Calculations on Ag4AlSnSb2 (P-4m2) (on the lattice of Ag4InSnSb2) with HSEsol yield a mean density of states in a window of roughly ±0.2 eV centred on E$_F$ of 0.244 states/eV per atom. With DFT (r2SCAN), we obtain for cubic ZrRu$_3$B (Pm$\bar{3}$m) a free-carrier plasma frequency of 4.61 eV, a root-mean-square Fermi velocity of 5.12 ×10⁵ m/s and a figure of merit ρ$_{0λ}$ of 12.7 ×10⁻¹⁶ Ω m². Calculations on hexagonal Sc$_6$IrP$_2$ (P$\bar{6}$2m) with DFT (r2SCAN) yield a Curie point of 266 K, a T$_{MF}$ of 423 K, a paramagnetic Curie temperature θ$_p$ of 406 K and a bandwidth of the spin-wave dispersion of 628 meV. Calculations on Ag2InTeSe4 (I-4m2) with DFT (r2SCAN) yield a tellurium 5s band centre (filled states only, Fermi level at zero) of -11.67 eV, a 5p-projected electron count per Te site in the occupied bands of 3.4, a 4p-projected electron count per Se site in the occupied bands of 4.6 and a selenium 4p band centre (filled states only, Fermi level at zero) of -3.36 eV. Calculations on monoclinic NiTeO$_4$ (P2$_1$/c) (300 K) with r2SCAN+U yield a frequency at which the normalised accumulated lattice thermal conductivity reaches 50% of 92 cm⁻¹ and a frequency at which the normalised accumulated lattice thermal conductivity reaches 90% of 200 cm⁻¹. Calculations on alpha-Co (P6$_3$/mmc) (+2% axial strain in the [1$\bar{1}$00] direction) with DFT-LDA yield a mean density of states in a window of roughly ±0.2 eV centred on E$_F$ of 0.819 states/eV per atom, a spin polarization near the Fermi level of -63.44 %, a max. atomic spin moment m$_s$ of 1.608 μ_B, an E(ε) − E(0) of 4.150 meV/atom and an axial stress under uniaxial loading (tensile positive) of 6.517 GPa. Experiment gives unstrained Co (P63/mmc) an ordered moment of 1.71 μB (powder, for Co). Calculations on orthorhombic Zr$_2$Au$_2$Ga$_3$ (Cmcm) with DFT (r2SCAN) yield a 4d-projected electron count per Zr site in the occupied bands of 3.1, a zirconium 4d band centre (filled states only, Fermi level at zero) of -2.17 eV, a 5d-projected electron count per Au site in the occupied bands of 9.6, a gold 5d band centre (filled states only, Fermi level at zero) of -5.32 eV, a 4s-projected electron count per Ga site in the occupied bands of 1.2 and a gallium 4s band centre (filled states only, Fermi level at zero) of -6.88 eV. Calculations on tetragonal Y$_4$ScSe$_5$ (I4/mmm) with DFT (r2SCAN) yield a real part ε$_1$ of the complex permittivity for 633 nm light of -4.9 and an ε$_2$ at 633 nm of 2.4. With HSE06+D3, we obtain for NaGaTe2 (I-42d) a formation enthalpy of -0.66 eV atom⁻¹. With r2SCAN+rVV10, we obtain for CsRb5Br6 (C2/m) a C$_{46}$ of 6.9 GPa. Calculations on α-quartz GeO$_2$ (P3$_1$21) with DFT (r2SCAN) yield a crystal density of 4.26 g/cm3 and an energy of cohesion of 4.95 eV atom⁻¹. As measured, GeO2 (P3121) has a density of 4.25 g/cm³ (hexagonal, 298 K) and a cohesive energy of 4.9094 eV per atom (hexagonal, 0 K). With DFT (r2SCAN), we obtain for La3Ni4Ga7 (C2/m) a hyperbolic spectral bandwidth Δ(ħω) of 0.00 eV and a ⟨ε$_2$^inter⟩ (800–2500 nm) of 47. Calculations on calcium ferrite-type CaAl$_2$O$_4$ (Pnma) with DFT (r2SCAN) yield a B$_0$ of 205 GPa. Calculations on monoclinic RbCeAlS$_4$ (P2$_1$/m) with r2SCAN+rVV10 yield a splitting of the top two valence bands of 0.48 eV. Calculations on α-Ge (pressure: 3 GPa) with hybrid DFT (HSE06) yield a calculated band-gap energy of 0.92 eV. With r2SCAN with HSE06 band edges, we obtain for Mg on Al's site in Mg3Al14O24 (Cm) (site 4b at 0.0 0.25 0.38) (remark: further charges may be stable) an emission linewidth at 300 K for electron capture by the 0 charge state of 0.80 eV. Calculations on Sb-121 Mossbauer data on monoclinic Rb$_2$KSbBr$_6$ (P2$_1$/c) with r2SCAN+rVV10 yield a Sb isomer shift relative to InSb of -9.89 mm/s, a Sb quadrupole coupling constant of -0.60 mm/s, a zz component of the Sb electric-field-gradient tensor in its principal axis system of 1.38 ×10²¹ V/m² and a η$_Q$(Sb) of 0.31. Calculations on orthorhombic Pt$_3$Cu$_4$Zn (Immm) with DFT (r2SCAN) yield a formation enthalpy of -0.26 eV atom⁻¹. Calculations on tetragonal Ba$_2$MnNbO$_6$ (I4/mmm) with r2SCAN+U yield a centroid of the Ba-projected phonon DOS of 112 cm⁻¹, a centroid of the Mn-projected phonon DOS of 264 cm⁻¹, a centroid of the Nb-projected phonon DOS of 249 cm⁻¹ and a centroid of the O-projected phonon DOS of 384 cm⁻¹. With DFT (PBEsol), we obtain for a Hf dopant on a La site in monoclinic Ba$_2$LaTaO$_6$ (C2/m) (sublattice concentration 1/4) a calculated E$_{gap}$ (HOMO-LUMO) of 0.000 eV. Calculations on orthorhombic CaYAgTe$_2$Se (Cmcm) (300 K) with r2SCAN+rVV10 yield a phonon frequency at 50% of cumulative κ$_{lat}$ (grain size 100 nm) of 41 cm⁻¹ and a phonon frequency at 90% of cumulative κ$_{lat}$ (grain size 100 nm) of 130 cm⁻¹. With hybrid DFT (HSE06), we obtain for monoclinic CoRuS$_4$ (P2$_1$/c) a calculated energy gap for one spin direction of 2.31 eV. Calculations on orthorhombic TiNb$_5$ (Cmmm) with DFT (r2SCAN) yield an imaginary part of the interband dielectric function at 0.5 eV of 150, an imaginary part of the interband dielectric function at 0.75 eV of 60, an imaginary part of the interband dielectric function at 1 eV of 28, an imaginary part of the interband dielectric function at 1.25 eV of 19, an imaginary part of the interband dielectric function at 1.5 eV of 16 and an imaginary part of the interband dielectric function at 2 eV of 15. Calculations on Cs2PtI2Cl4 (I4/mmm) with r2SCAN+rVV10 yield a density of states effective mass for electrons of 0.37 m0, an effective density of states in the conduction band at 300 K of 5.6e+18 cm^-3, a CB1–CB2 separation of 1.71 eV, a m$_h$ of 0.097 m0, a valence band DOS mass of 2.0 m0 and a VB effective density of states at 300 K of 7.2e+19 cm^-3.